Calculated properties

(100)-oriented LaSbO4 surface (#14), top layer O, then La, from the bulk band edges
functional: r2SCAN
surface ionization energy: 5.8 eV

(100)-oriented enargite-type Cu3PSe4 surface, top layer CuPSe2, then Cu2Se2, from the bulk band edges
functional: r2SCAN
surface ionization energy: 5.5 eV

(100)-oriented AmOCl surface (#129), 7.9 Å thin film
functional: HSE06
surface ionization energy: 5.5 eV

(010)-oriented Rb2CuTaSe4 surface (#70), 10.4 Å thin film
functional: HISS
surface ionization energy: 5.3 eV

(011)-oriented Y2Si4CN6 surface (#14), top layer Y (out of YN), then N (out of YN) and SiC, from the bulk band edges
functional: HSE06
surface ionization energy: 4.8 eV

(01-13)-oriented PtP2O6F2 surface (#147), top layer F, then half a plane of O, P, O, O, F, Pt and O, from the bulk band edges
functional: HSE06
surface ionization energy: 9.0 eV

AgTe (Pbca), (001) surface
functional: r2SCAN+rVV10
surface ionization energy: 4.7 eV

ZrS2 (#166), two-dimensional (2D) nanosheet, layer count 3
functional: N12
surface ionization energy: 6.3 eV
measured: ZrS2 (P-3m1): surface ionisation energy 6.9 eV (single crystal, (001) face, photoemission threshold)

(001)-oriented DyMoO4Cl surface (#12), top layer O, then Mo, from the bulk band edges
functional: r2SCAN
remark: 4f levels left out
surface ionization energy: 8.2 eV

(010)-oriented KCl2 surface (#12), 10.8 Å thin film
functional: HSE12
surface ionization energy: 6.7 eV

(10-10)-oriented CaMn2P2 surface (#164), top layer MnP, then Ca, from the bulk band edges
functional: HSE06
surface ionization energy: 5.3 eV

LaAuO2 (R-3m), (01-12) surface
functional: r2SCAN
surface ionization energy: 4.8 eV

(010)-oriented Ba2LaInTe5 surface (#36), top layer Te, then Te, from the bulk band edges
functional: HSE06
surface ionization energy: 6.0 eV

(110)-oriented LiMnVF6 surface (#102), top layer F, then 2 F, from the bulk band edges
functional: r2SCAN+U
surface ionization energy: 7.2 eV

(001)-oriented Sb2Te3 surface (#12), top layer 2 Te, then Sb, from the bulk band edges
functional: r2SCAN+rVV10
surface ionization energy: 4.9 eV

(010)-oriented MnSb2Te4 surface (#12), top layer MnSb2Te4, then MnSb2Te4, from the bulk band edges
functional: r2SCAN+rVV10
surface ionization energy: 4.9 eV

(100)-oriented Cs2SnCl4Br2 surface (#139), 15.0 Å thin film
functional: HSEsol
surface ionization energy: 7.8 eV

(010)-oriented Cu2ZnSiS3Se surface (#8), 14.8 Å thin film
functional: PBEsol
surface ionization energy: 5.5 eV

(01-1)-oriented Gd5Y11O24 surface (#1), top layer YO2, then O, from the bulk band edges
functional: r2SCAN
surface ionization energy: 5.0 eV

(11-20)-oriented BaZnSn surface (#194), 4.6 Å thin film
functional: HSE06
remark: doubtful: this k-mesh is coarse for a metal
surface ionization energy: 3.2 eV

(0001)-oriented Bi4As2Se3 surface (#164)
functional: r2SCAN+D4
surface ionization energy: 5.8 eV

NaCaAsO4 (Pnma), (110) surface, ending in 2 O over AsO, from the bulk band edges
functional: HSE06
surface ionization energy: 8.4 eV

Cu2TeBr6 (#148), two-dimensional (2D) nanosheet, thickness 1 layer
functional: TM
surface ionization energy: 5.8 eV

PbGaO(BO3) (Pnma), (100) surface, ending in O (out of 3 O) over B, 2 O (out of 3 O) and O, from the bulk band edges
functional: r2SCAN
surface ionization energy: 7.3 eV